DFT results

| Compound | Symmetry | System | experiment | Method | Remark | Result |
|---|---|---|---|---|---|---|
| La3AlSn | C2/m | - | - | r2SCAN | - | formation energy per atom -0.56 eV/atom |
| Cu3Zn(OH)6Cl2 | R-3m | - | - | r2SCAN | - | energy offset ΔE to the next same-spin valence band 0.01 eV |
| β-SrSi2 | I41/amd | - | - | HISS | - | N(E) within ~0.2 eV of EF 0.250 states/eV per atom |
| ZrPdHg2 | P4/mmm | - | - | RPA@r2SCAN | - | formation energy per atom -0.20 eV/atom |
| Ba2YbSbO6 | Fm-3m | (100) surface plane, top layer YbSbO4, then O and, on the other side, top layer O, then 2 Ba | - | r2SCAN | - | averaged surface energy E_surf 1.17 J/m2; mean direction-averaged surface stress (tensile positive) 1.7 N/m |
| HfCo5 | P6/mmm | - | - | r2SCAN | - | 5d-projected local density of states at the Fermi level per eV per hafnium atom 0.57; 3d-projected local density of states at the Fermi level per eV per cobalt atom 1.02 |
| Zn(CrxFe1−x)2O4 (x = 0.75) | Fd-3m | statistically disordered mixed crystal | - | r2SCAN+U | - | formation energy per atom -2.12 eV/atom |
| C12H13N5O2 | P-1 | - | - | r2SCAN+rVV10 | - | C 2p electron count per atom (filled states) 2.6; occupied C 2p band center relative to the valence band maximum -5.43 eV; H 1s electron count per atom (filled states) 0.6; occupied H 1s band center relative to the valence band maximum -6.02 eV; O 2p electron count per atom (filled states) 4.3; occupied O 2p band center relative to the valence band maximum -4.55 eV |
| Y2Sc2AlN5 | C2/m | - | - | r2SCAN+rVV10 | - | CBM effective mass 0.27 mₑ |
| InGa3P2As2 | R3m | neutral As interstitial, 48 atoms per supercell, pure elements as reference | - | HSE06 | doubtful: it includes the strain energy of another functional's geometry | formation energy 3.51 eV |
| alpha'-distrontium silicate | - | (100) surface plane, top layer half a layer of Sr2O2, then Sr, O, 2 O, Si, Si, 2 O, O, Sr and Sr2O2 | - | r2SCAN | - | vertical relaxation of surface strontium (negative towards the centre of the slab) -0.13 Å; vertical relaxation of surface oxygen (negative towards the centre of the slab) -0.06 Å |
| PbCuF6 | P-1 | - | - | the RPA on the spins' coupling (on r2SCAN+U's orbitals) | too small to rank the orders | RPA energy difference ΔE = E(AFM) − E(FM) 0.0 meV per magnetic atom |
| Zn2Si2SbAs3 | C2 | at T = 300 K | - | r2SCAN | - | κL along a in a single 100 nm grain 5.7 W/mK; single-grain lattice thermal conductivity κl (b axis, 100 nm grain) 6.4 W/mK; lattice contribution to the thermal conductivity along c within one grain of size 100 nm 6.7 W/mK |
| LaBiTe | Pnma | - | - | r2SCAN shifted to the HSE06 gap + SOC | - | refractive index na at 589 nm 4.59; real part of the refractive index for E ∥ b at 589 nm 3.59; index of refraction along c at a wavelength of 589 nm 4.12 |
| BaGe2O5 (barium digermanate) | Cmce | O vacancy, 8e (0.25, 0.25, 0.25), under optimal growth conditions for forming this defect | - | r2SCAN with HSE06 band edges | - | formation energy E_f of the defect with charge +2 for a Fermi level at the top of the valence band -4.23 eV; formation energy E_f of the defect with charge 0 for a Fermi level at the top of the valence band 1.84 eV |
| MgP2 | P43212 | O on the P site, Wyckoff site 8b, x = 0.2, y = 0.72, z = 0.44, growth conditions minimizing the defect formation energy | - | r2SCAN with HSE06 band edges | - | defect formation energy with EF halfway between the VBM and CBM 3.07 eV |
| rock-salt NaCl | Fm-3m | - | band gap 9.0 eV (approximate, optical absorption) | DD-RSH-CAM | - | calculated minimum vertical band gap 8.757 eV |
| BaCa3F8 | Pm-3m | - | - | r2SCAN | without LO-TO splitting | highest phonon wavenumber at q = 0 (without LO–TO splitting) 401 cm⁻¹ |
| MoNiIrSi2 | Pnma | - | - | r2SCAN | - | calculated density 10.18 g/cm^3; energy of cohesion 5.68 eV/atom; density of states at the Fermi energy 0.502 per eV per atom |
| K2LiSb | R3m | - | - | TASK | - | calculated minimum vertical band gap 2.482 eV |
| Cs3La2YTe6 | C2/m | - | - | HSE06 | - | calculated energy gap 2.13 eV |
| KGaH2 | Cmcm | - | - | SG4 | doubtful | static k value 10.3 |
| YCrOTe2 | C2/m | at 300 K | - | r2SCAN | - | median speed of heat-carrying phonons along the lowest-κ direction 1.1 km s⁻¹; median lifetime of phonons carrying heat along the worst-conducting direction 9.9 ps |
| α-cristobalite SiO2 | P41212 | +2% biaxial strain in the (110) plane | unstrained SiO2 (P41212): volume 14.36 Å³/atom (301 K, diffraction) | r2SCAN | - | volume 14.9 A^3/atom |